RbNiBr3 in P63/mmc by r2SCAN+U+rVV10 → elastic modulus c11 40.0 GPa, elastic modulus c12 13.4 GPa, elastic modulus c13 7.8 GPa, elastic modulus c33 53.0 GPa, elastic modulus c44 0.9 GPa
C₁₈H₁₄Te in C2/c by r2SCAN+rVV10 shifted to the HSE06 gap → static refractive index n(0) 1.93, electronic contribution to the dielectric constant 3.71, 589 nm refractive index 2.01, static electronic birefringence 0.191, birefringence at 589 nm 0.241, Vd 14
amorphous Al₂O₃ covered by Sb₃Pt by DFT (r2SCAN) (remark: a learned potential made the glass; this method failed a lab check: effective work function on HfO₂) → effective metal work function 4.696 eV
LaV₂Si₂C in P4/mmm by DFT (r2SCAN) → shear modulus G 109 GPa, Young's modulus 261 GPa, Poisson's ratio ν 0.20, ρ 5.48 g cm⁻³, bulk modulus B 143 GPa, universal anisotropy index A^U 0.02
Ta₂FeAl₃ in P6₃/mmc by DFT (r2SCAN) → Ta-5d N(EF) per eV per Ta atom 0.50, Fe-3d N(EF) per eV per Fe atom 0.63, Al-3p N(EF) per eV per Al atom 0.11
Ba3Al2Bi4 in C2/c by r2SCAN+rVV10 → elastic modulus c44 12.7 GPa, elastic modulus c55 13.1 GPa, elastic modulus c66 16.5 GPa, elastic modulus c15 -6.3 GPa, elastic modulus c25 -5.2 GPa, elastic modulus c35 7.2 GPa
C18H10Cl2O2S2 in P-1, at 1.5 GPa by rVV10 → calculated electronic band gap 1.16 eV; vs experiment: C18H10Cl2O2S2 (P-1) at ambient pressure: optical gap 2.08 eV (295 K, optical spectroscopy)
zeta′-Au₅Sn, Bi_Sn, 1-in-4 replacement by OFR2 → near-Fermi-level density of states (DOS, window half-width ≈ 0.4 eV) 0.301 states/eV per atom
MgHgTe2 in P3m1 by r2SCAN+rVV10 → energy above the convex hull 15 meV/atom, E_coh per atom 2.47 eV atom⁻¹, ρ 5.85 g cm⁻³, formation energy with SOC -0.584 eV atom⁻¹
SrCo₃(P₂O₇)₂ in P2₁/c, (100) facet, outermost layer O (out of PO), subsurface a half layer of Sr, P (out of PO) and O, from the bulk band edges by hybrid DFT (HSE06) → surface ionization potential 7.40 eV
K₃I₂Br in P3̄m1 by r2SCAN+rVV10 → m* of holes parallel to the (001) plane 1.8 mₑ, hole eff. mass (c direction) 30 mₑ
Sc₄GaSiC₂ in P6̄m2 by DFT (r2SCAN) → electric field gradient (EFG) Vzz at carbon nuclei 0.51 ×10²¹ V/m², electric field gradient asymmetry η at the carbon nucleus 0.00
B₂O₃ in Pbcn, temperature: 300, grain: 1000 by Boltzmann equation in the hybrid HSE06 → average lattice thermal conductivity at 300 K from the Boltzmann transport equation (HSE06) 89.68 W/(m K), phonon thermal conductivity κph in the direction where it is lowest, from the Boltzmann equation with HSE06 at 300 K 86.35 W/(m K), anisotropy factor κ_lat(max)/κ_lat(min) at T = 300 K from the BTE with the HSE06 hybrid functional 1.09, average phonon broadening relative to mode frequency at 300 K from the BTE with the HSE06 hybrid functional 0.37 %, coherence fraction κC/κL at 300 K (HSE06, BTE) 0.58 %, HSE06 mean phonon thermal conductivity κph from the Boltzmann transport equation at 300 K and 1000 nm grain size 68.36 W/(m K); vs experiment: B2O3 (amorphous): thermal conductivity 0.58 W/(m K) (300 K)
schafarzikite-type MnSb₂O₄ by r2SCAN+U → hole eff. mass (c direction) 1.6 mₑ
amorphous Al₂O₃ covered by largely disordered Zn, with 4.5 O/nm² at the interface by r2SCAN with HSE06 band edges (remark: a learned potential made the glass; doubtful) → Schottky barrier Φp 3.836 eV
Hf2ZrNiPd3As4 in Pm by DFT (r2SCAN) → product of resistivity and electron mean free path along the least favourable axis 268 ×10⁻¹⁶ Ω m²
Li₂ZnSiSe₄ in Pc by r2SCAN + spin-orbit coupling → VB spin splitting 0.00 meV, linear spin-splitting coefficient for holes 0.09 eV Å, SOC-induced conduction-band spin splitting 10 meV
FeZr3F15 in R-3c by r2SCAN+U → average Bader volume of Fe 7.4 Å3, average Bader volume of Zr 9.2 Å3, average Bader volume of F 12.8 Å3
cubic SrVO3 in Pm-3m by rSCAN → near-Fermi-level density of states (DOS, window half-width ≈ 0.2 eV) 0.300 states/eV per atom, spin polarization near the Fermi level 83.22 %
Y₃Fe₃Bi in P6₃/m by DFT (r2SCAN) → Y-4d N(EF) per eV per Y atom 0.63, Fe-3d N(EF) per eV per Fe atom 0.52, Bi-6s N(EF) per eV per Bi atom 0.017, Bi-6p N(EF) per eV per Bi atom 0.21
Ti₂SbSe₂ in R3̄m, Sb-121 Mossbauer data by r2SCAN+rVV10 → Sb isomer shift relative to InSb 0.91 mm/s, electric quadrupole interaction parameter eQV_zz for antimony 6.51 mm/s, electric field gradient (EFG) Vzz at antimony nuclei -14.9 ×10²¹ V/m², electric field gradient asymmetry η at the antimony nucleus 0.00
Ti₄Nb₃ in P2₁/m by DFT (r2SCAN) → cell volume per atom 17.6 Å³/atom
Tb3WO6(BO3) in P63 by DFT (r2SCAN) → maximum phonon frequency 1379 cm⁻¹, frequency of the highest longitudinal optical (LO) mode at the Γ point 1379 cm⁻¹, phonon band center 411 cm⁻¹, Debye temp. (from avg. phonon frequency) 788 K, max. phononic bandgap width 325 cm⁻¹, zero-point energy correction 76.3 meV/atom
A15 V₃Sn in Pm3̄n by LAK → cell volume per atom 16.7 Å³/atom; vs experiment: volume 15.44 Å³/atom (diffraction)
CdAlAsSe in R3m, Dy_Cd, optimal growth conditions for forming the defect by r2SCAN+rVV10 with HSE06 band edges → energy of formation for net charge +1 with the electron chemical potential at the VBM 0.41 eV, energy of formation for net charge 0 with the electron chemical potential at the VBM 2.39 eV, energy of formation for net charge -1 with the electron chemical potential at the VBM 4.79 eV
C₉H₁₅NO₇ in Cc by r2SCAN+rVV10 → C 2p orbital occupancy per atom 2.6, C 2p-band center vs. VBM (occupied states) -4.42 eV, H 1s orbital occupancy per atom 0.6, H 1s-band center vs. VBM (occupied states) -5.18 eV, O 2p orbital occupancy per atom 4.7, O 2p-band center vs. VBM (occupied states) -3.17 eV
LiSi in I4₁/a by DFT (r2SCAN) → onset of interband transitions 0.64 eV, percentage of solar radiation absorbed by an opaque slab 51 %, daylight transmission at 10 nm thickness 17 %, hyperbolic bandwidth 0.00 eV, mean imaginary part of the interband dielectric function from 800 to 2500 nm 7.0
WMn₂Ga in Fm3̄m by DFT (r2SCAN) → near-Fermi-level density of states (DOS, window half-width ≈ 0.2 eV) 0.400 states/eV per atom, average Fermi velocity 3.826 10⁵ m/s, spin polarization near the Fermi level -11.97 %, maximum site-projected spin moment 3.312 Bohr magnetons
C32H30Fe2N4O2 in P-1 by r2SCAN+rVV10 → shortest H–C bond length 1.08 Å, shortest C–O bond length 1.21 Å, shortest N–C bond length 1.33 Å, first-neighbor distance r(N–N) 1.36 Å, first-neighbor distance r(C–C) 1.37 Å, shortest Fe–C bond length 2.02 Å
δ-AuSn in P63/mmc, neutral Sn vacancy, Sn-rich by DFT (r2SCAN) → formation energy before geometry optimization 1.13 eV
GdAgTe₂ in P4̄2₁m by hybrid DFT (HSE06) → calculated minimum direct band gap 1.50 eV, calculated Eg^SOC 1.47 eV
Na₃CoO₃ in P1̄, (001) facet, outermost layer Na, subsurface O by r2SCAN+U → outward shift δz of outer Na atoms with respect to mid-slab -0.04 Å